DFT results

α-Ta, -0.75% equibiaxial strain in (001); PET-MAD-S 1.6 (machine-learned potential); strain energy per atom 0.616 meV/atom; average in-plane stress (tensile positive) -0.786 GPa
VPS3 (C2/m); HSE06+D3; calculated minimum direct band gap 3.20 eV; ρ 3.23 g/cc
arsenic-doped ZnTe with a dopant concentration of 10^17.9 cm⁻³, grown at 700 °C and anion share 0.5; r²SCAN (remark: an upper limit); log10 of the compensating charge concentration in cm⁻³ 12
BaCdBi2 (I4/mmm); r²SCAN; magnetic moment per atom 0.00 μB/atom
Ni₉Sn (Cmmm), u: 7.8, double counting: fixed, kelvin: 600; PBEsol+DMFT at 600 K with U = 7.8 eV and a fixed double counting; magnetic-ion contribution to the states at the poorer edge of the DMFT gap (0 if there is no gap or a wide band sets it) 0.0 %
CaRuO2Se (P4/mmm); SevenNet-l3i5 (machine-learned potential) (remark: without LO-TO splitting); highest-frequency Γ mode without LO–TO splitting 522 cm^-1
L10 TiGa; r²SCAN; phonon contribution to the basal-plane electrical resistivity at 300 K 12.39 μΩ cm; phonon-limited resistivity along the c axis at 300 K 27.03 μΩ cm; EPC constant λ 0.344; electronic mean free path ℓ at 300 K 7.084 nm
ScInS₂ (P6₃/mmc); r²SCAN; m_e* 0.54 m_0
CuBe2AlSe4 (Pmn21); HSE06; calculated VBM–CBM gap 3.30 eV
MgCl₂ (P4₂/mnm); PBEsol; ρ 2.440 g/cc; mean nearest-neighbour (NN) spacing 2.479 angstrom; length of lattice vector a 5.914 angstrom; c lattice constant 3.704 angstrom; average of the 3 shortest interatomic distances from the Cl site 2.497 angstrom [measured: MgCl2 (chloromagnesite, R-3m): density = 2.333 g/cm³ (X-ray)]
CsCl-type RuSi (Pm-3m); PBE; magnetic moment per atom 0.00 μB/atom
BaZnSbH (P4/nmm), no spin; PBE; enthalpy of formation -0.56 eV per atom
Li₈Te₃S (Pm3̄m); PET-OMAD-S (machine-learned potential); cell volume per atom 20.4 Å³ per atom
smithsonite (ZnCO3) (R-3c), at 10 GPa; PET-OMAD-S (machine-learned potential) (remark: without LO-TO splitting); highest-frequency Γ mode without LO–TO splitting 1437 cm^-1 [measured: ZnCO3 (R-3c) at ambient pressure: highest zone-centre phonon = 1408 cm⁻¹ (powder, Raman)]
Sc₃Ir₂PdAl₃ (P6̄2m); r²SCAN; magnetic moment per atom 0.00 μB/atom
Ti₃FeOs₄ (Im3̄m); r²SCAN; cell volume per atom 14.2 Å³ per atom
InGaSe₂, atomically thin sheet, bilayer, 0° twist, Se atop In; PBE+D3(BJ); bilayer binding energy 0.300 J/m^2
Al₄SbAs₃ (I4̄2m); PET-OMAD-S (machine-learned potential); shear modulus (VRH average) 34.82 GPa; Young's modulus (Voigt–Reuss–Hill average) 88.01 GPa; C11 93.32 GPa; C12 46.38 GPa; C13 46.71 GPa; C33 92.91 GPa
CoAlSi (I4/mmm); r²SCAN; ρ 4.68 g/cc; cohesive energy of the solid 4.67 eV per atom; density of states at the Fermi level 0.48 per eV per atom
Dion–Jacobson CsBa₂Nb₃O₁₀; r²SCAN; electron density-of-states effective mass 0.88 m_0; smallest principal value of the conduction-band effective mass tensor 0.31 m_0; interband spacing to the next-higher band at the electron band edge 0.54 eV; valence-band DOS effective mass 3.64 m_0; m_h* along the lightest direction 1.31 m_0; vertical energy spacing from the valence band edge to the next band below 0.00 eV
SrHfZn₄Sb₄ (P2/m); MACE-MPA-0 (machine-learned potential) (remark: doubtful: it relaxed to a cell whose proportions differ from the given one's by over 8%); enthalpy of formation -0.23 eV per atom
KBPO₄F (Cc); r²SCAN; ρ 2.58 g/cc; energy relative to competing phases -25 meV/atom; cohesive energy of the solid 5.49 eV per atom
niningerite (MgS); LAK; cell volume per atom 17.6 Å³ per atom [measured: volume = 17.61 Å³/atom (diffraction)]
Li2CaMgF6 (P21); r²SCAN; incompressibility 66 GPa